Simulation summary

| Formula | Symmetry | Case | Functional | Remark | Result | measured |
|---|---|---|---|---|---|---|
| ZnBe3Se4 | P-43m, cubic | neutral Be vacancy (V(Be)), Be-rich | r2SCAN | - | unrelaxed formation energy E_f 3.94 eV | - |
| In3AlAs2Sb2 | P3m1, trigonal | at 2 GPa | r2SCAN | - | lattice parameter a 4.334 angstrom; unit-cell parameter c 14.37 angstrom; density 5.434 g/cm³; mean nearest-neighbour (NN) spacing 2.620 angstrom; minimum first-shell distance around As 2.448 angstrom; first-shell As bond distance (max.) 2.644 angstrom | - |
| RuCo2NiRhAl5 | Amm2 | - | HSE06 | - | theoretical band gap 0.00 eV | - |
| Sb3AsTe6 | P21/m, monoclinic | - | HSE06+SOC | - | undoped Seebeck coefficient along the third-best conducting direction at 300 K 17 uV/K; undoped Seebeck coefficient along the third-best conducting direction at 600 K 38 uV/K; undoped Seebeck coefficient along the third-best conducting direction at 900 K -44 uV/K | - |
| Mn3RuSi | R3m, rhombohedral | - | r2SCAN | - | mean atomic volume 13.3 Å^3/atom | - |
| Ag2CdGeTe4 | I-4, tetragonal | - | r²SCAN+SOC | The undoped crystal's own electrons and holes change the coefficient by 10 μV/K or more up to 10¹⁸ per cm³ at 300 K, up to 10¹⁹ at 600 K and up to 10²⁰ at 900 K, and the second set's often at heavier doping and lower temperature too. Those values, of which some even have their sign reversed, hang on the gap, and on giving electrons and holes the same relaxation time. r2SCAN usually makes a gap too narrow. HSE06 gives these bands a gap of 0.61 eV | intrinsic σ/τ along the a axis at 300 K 0.020 ×10¹⁸ per Ω m s; intrinsic σ/τ along the a axis at 600 K 0.31 ×10¹⁸ per Ω m s; intrinsic σ/τ along the a axis at 900 K 1.2 ×10¹⁸ per Ω m s; undoped electrical conductivity over relaxation time along the c axis at 300 K 0.023 ×10¹⁸ per Ω m s; undoped electrical conductivity over relaxation time along the c axis at 600 K 0.32 ×10¹⁸ per Ω m s; undoped electrical conductivity over relaxation time along the c axis at 900 K 1.1 ×10¹⁸ per Ω m s | - |
| Cs2HgSn3Se8 | P212121, orthorhombic | - | HSE06+D3 | - | theoretical E_g (direct) 1.85 eV | band gap 1.96 eV (orthorhombic) |
| alpha-lithium aluminum hexahydride | - | - | r2SCAN | - | B_0 37 GPa | bulk modulus 32 GPa (powder, synchrotron X-ray diffraction in a diamond anvil cell) |
| rutile vanadium dioxide | P42/mnm, tetragonal | -1.2% uniaxial strain along [110] | PBEsol | - | N(E) within ~0.2 eV of E_F 0.496 states/eV per atom; degree of spin polarisation around E_F 86.03 %; largest atomic spin magnetic moment 1.030 Bohr magnetons; strain energy 2.233 meV atom⁻¹; uniaxial stress σ (positive in tension) -5.876 GPa | - |
| KCoMn2O6 | C2/m | - | r²SCAN+U | - | heat of formation -1.81 eV/atom | - |
| K2PbGeBr6 | R3, rhombohedral | - | r²SCAN+rVV10 | - | electron DOS mass m_de 1.3 m₀; effective conduction band density of states (300 K) 3.6e+19 per cm³; E_CB2 − E_CB1 0.00 eV; hole effective mass 0.28 m₀; hole DOS effective mass 0.27 m₀; VB effective density of states at 300 K 3.5e+18 per cm³ | - |
| LaAgO2 | P63/mmc, hexagonal | - | r2SCAN | - | theoretical rate of change of the minimum vertical gap with the natural logarithm of volume -3.91 eV; bulk modulus under hydrostatic loading 98.4 GPa | - |
| Au5Cu | P-62m | (10-10) surface, 4.2 Å film | EAM (force field) | - | γ_surf 1.26 J/m2 | - |
| Ta2MnRu | Fm-3m, cubic | 99Ru Mössbauer spectrum | r2SCAN | - | Ru Mössbauer shift δ (w.r.t. Ru metal) 0.13 mm/s; Ru quadrupole coupling constant 0.00 mm/s | - |
| YZrRhIr | P4mm, tetragonal | - | r2SCAN | - | yttrium 4d density of states at the Fermi energy per eV per yttrium atom 0.55; zirconium 4d density of states at the Fermi energy per eV per zirconium atom 0.65; rhodium 4d density of states at the Fermi energy per eV per rhodium atom 0.54; iridium 5d density of states at the Fermi energy per eV per iridium atom 0.69 | - |
| BaMgPtZn2 | Imm2, orthorhombic | - | r2SCAN | - | optical absorption per unit volume of a small spherical particle in water between 400 and 700 nm 26 μm²/μm³; optical absorption per unit volume of a small spherical particle in water between 700 and 1350 nm 3.9 μm²/μm³ | - |
| Sc4SbPSe2 | P2/m, monoclinic | - | r2SCAN | - | phosphorus 3p occupation number per atom 4.1; P 3p-band center vs. E_F (occupied states) -3.55 eV; selenium 4p occupation number per atom 4.8; Se 4p-band center vs. E_F (occupied states) -4.74 eV | - |
| GaAl2P2As | P3m1, trigonal | +0.75% biaxial strain in the (0001) plane | TASK | - | theoretical band gap 2.38 eV | - |
| Ga3AsSe3 | Cm, monoclinic | - | r²SCAN+rVV10 and r²SCAN | signs depend on the cell's orientation | piezoelectric strain tensor component d31 0.6 pC/N; piezoelectric strain tensor component d32 1.2 pC/N; piezoelectric strain tensor component d33 -0.3 pC/N; piezoelectric strain tensor component d35 -1.2 pC/N | - |
| Sc2Ti2CSb2 | I4/mmm, tetragonal | - | r2SCAN | - | zz component of the Sc electric-field-gradient tensor in its principal axis system -4.70 ×10²¹ V/m²; electric field gradient asymmetry η at the scandium nucleus 0.01; absolute value of the nuclear quadrupole coupling constant of scandium 25.0 MHz; max. NQR freq. (Sc) 5.35 MHz; zz component of the Ti electric-field-gradient tensor in its principal axis system -11.8 ×10²¹ V/m²; electric field gradient asymmetry η at the titanium nucleus 0.17 | - |
| BiMnO4 | P2/c, monoclinic | - | r²SCAN+U | - | ΔE to next VB (same spin) 0.00 eV | - |
| Ba2OsInO6 | Fm-3m, cubic | - | MACE-MPA-0 (machine-learned potential) | not the ground state | mean atomic volume 14.5 Å^3/atom | - |
| ZrTi2C3 | P-3m1, trigonal | - | r2SCAN | - | L* value 73; a* value 0.00; b* (CIELAB color) 2; metric chroma C*_ab 2 | - |
| La3AgSiS7 | P63, hexagonal | La vacancy (V(La)), in the growth that favours it most | r²SCAN with HSE06 band edges | further charges may be stable | formation energy with the Fermi level at midgap 1.60 eV | - |
| non-crystalline Si3N4 | - | Ru in an interstitial position (Ru(i)), mean over sites | HSE06 | this method missed its lab check in oxides; a learned potential made the glass | unrelaxed charge transition level from E_VBM, +1 → 0 in the +1 geometry 2.96 eV; vertical charge transition level below the CBM, charge +1 to 0 1.25 eV; unrelaxed charge transition level from E_VBM, 0 → +1 in the 0 geometry 0.88 eV; vertical charge transition level below the CBM, charge 0 to +1 3.32 eV | - |
| BaSr2AlO4F | I4/mcm, tetragonal | substitutional N impurity at the O site (N(O)) | HSE06 | - | trap level E_t − E_v (2+/3+) 0.13 eV; trap depth E_c − E_t (2+/3+) 5.99 eV; trap level E_t − E_v (+/2+) 1.20 eV; trap depth E_c − E_t (+/2+) 4.92 eV; trap level E_t − E_v (0/+) 1.44 eV; trap depth E_c − E_t (0/+) 4.67 eV | - |
| In2Al3As4Sb | Cm | - | HSE06 | - | theoretical band gap 1.46 eV | - |
| GeH8 | I-4m2, tetragonal | at 1 GPa | GW (G0W0 from HSE06) | - | theoretical lowest direct band-gap energy E_dir 10.45 eV | - |
| CoPt7 | Fm-3m, cubic | - | PBEsol | - | polycrystalline shear wave velocity 2.107 km s⁻¹; Debye temperature from elastic wave velocities 288.9 K | - |
| ZnSe(110) (F-43m) with a CuInS2(110) (I-42d) overlayer | - | - | r²SCAN+rVV10 with HSE06 band edges | - | valence band offset of CuInS2 with respect to ZnSe 0.36 eV | - |
| Zn2BeO3 | Imm2 | self-trapped electron | r2SCAN | no self-trapped carrier was found | self-trapping energy E_ST 0.00 eV | - |
| Ca3In2Al | Cmmm, orthorhombic | on the lattice of Ca3In2Sn | HSE06 | - | theoretical band gap 0.00 eV | - |